Computed values

Dion–Jacobson layered perovskite RbCa2Ta3O10; r²SCAN; cell volume per atom: 14.4 Å^3/atom [measured: volume = 13.99 Å³/atom (diffraction)]
Na5FeO3 [Cm, No. 8]; r²SCAN; calculated direct gap E_g^dir: 0.14 eV
CuAuI2 [P-42m, No. 111]; r2SCAN+rVV10; volumetric mass density: 7.11 g/cc; E_hull (compound itself excluded from the hull): 99 meV per atom; cohesive energy (E_coh): 2.75 eV atom⁻¹
SrGaGeH [P3m1, No. 156]; PBEsol on HSE06 bands+SOC; hole mobility in the ab plane at 300 K: 429.5 cm²/Vs; hole mobility μ_h along [001] at 300 K: 214.0 cm²/Vs; μ_h (strain-plane average, 300 K): 429.5 cm²/Vs; hole mobility perpendicular to the strained plane at 300 K: 214.0 cm²/Vs
Ba2Ca2Hf2O7(O2) [P21]; r²SCAN; net magnetic moment μ: 0.00 μB per atom
CsBa2GeS4Cl [P21/c]; r2SCAN+rVV10; cell volume per atom: 29.0 Å^3/atom
ThCr2Si2-type SrPd2Sb2 [I4/mmm]; r2SCAN, from the optical spectrum; plasma frequency of the conduction electrons: 5.17 eV
Re2O5N [P4/mmm, No. 123]; r²SCAN; cell volume per atom: 13.2 Å^3/atom
Y2RuRhI [P63mc, No. 186]; r2SCAN+rVV10; volumetric mass density: 6.55 g/cc; cohesive energy (E_coh): 5.28 eV atom⁻¹; Fermi-level density of states: 0.648 per eV per atom
RbVMoCl6 [P-6c2]; r2SCAN+U+rVV10; volumetric mass density: 2.86 g/cc; E_hull (compound itself excluded from the hull): 22 meV per atom
CsTaMoO6 [Ima2, No. 46]; r²SCAN; net magnetic moment μ: 0.00 μB per atom
BaTiO3 [P41, No. 76], spin-unpolarized; r²SCAN; elastic shear modulus: 53.9 GPa; elastic modulus (E): 140 GPa [measured: BaTiO3 (P4mm): Young's modulus = 110 GPa (ceramic, poled); BaTiO3 (tetragonal, P4mm): shear modulus = 67 GPa (293 K, polycrystal average from single-crystal data)]